Simulation summary

| formula | symmetry | system | theory | remark | maximum zone-center phonon frequency (no LO-TO splitting) [cm-1] | measured |
|---|---|---|---|---|---|---|
| In$_{3}$GaSb$_{4}$ | P$\bar{4}$3m | - | GGA-PBEsol | without LO-TO splitting | 194 | - |
| LiGeBr$_{3}$ | R$\bar{3}$ | - | r²SCAN+rVV10 | without LO-TO splitting | 244 | - |
| CsNbMoO$_{6}$ | P4$_{1}$ | - | r²SCAN | without LO-TO splitting | 927 | - |
| WPo$_{3}$O$_{9}$ | R$\bar{3}$ | - | r²SCAN+rVV10 | without LO-TO splitting | 891 | - |
| SrLu$_{2}$Al$_{2}$O$_{7}$ | Ima2 | - | r²SCAN | without LO-TO splitting | 829 | - |
| cubic diamond (C) | - | under biaxial strain of +1% in the (110) plane | PET-OMat-S+D3(BJ) (machine-learned potential) | without LO-TO splitting | 1256 | unstrained C (diamond, Fd-3m): highest zone-centre phonon 1331 cm⁻¹ (Raman) |
| HfZr$_{2}$CN$_{2}$ | P$\bar{3}$m1 | - | r²SCAN | without LO-TO splitting | 596 | - |
| CrB-type NbB | - | - | GGA-PBE | without LO-TO splitting | 593 | - |
| β-AgI | P63mc | at 2 GPa | GGA-PBEsol | without LO-TO splitting | 139 | AgI (P63mc): highest zone-centre phonon 112 cm⁻¹ (nanostructure, Raman scattering) |
| Rb3TbF6 | I4/m, tetragonal | - | r²SCAN | without LO-TO splitting | 481 | - |
| KCaF$_{3}$ | Pm$\bar{3}$m | - | GGA-PBEsol | without LO-TO splitting | 425 | - |
| Li$_{2}$SnF$_{6}$ | P$\bar{3}$1m | - | r²SCAN | without LO-TO splitting | 572 | - |
| scheelite-type YAsO$_{4}$ | I4$_{1}$/a | - | r²SCAN | without LO-TO splitting | 828 | YAsO4 (I41/amd): highest zone-centre phonon 896 cm⁻¹ (Raman) |
| anti-NiAs-type NbN | - | - | r²SCAN | without LO-TO splitting | 665 | - |
| Cu2S | Cmcm | - | HSE | without LO-TO splitting | 402 | - |
| CsBrCl$_{2}$ | R$\bar{3}$m | - | r²SCAN+rVV10 | without LO-TO splitting | 274 | - |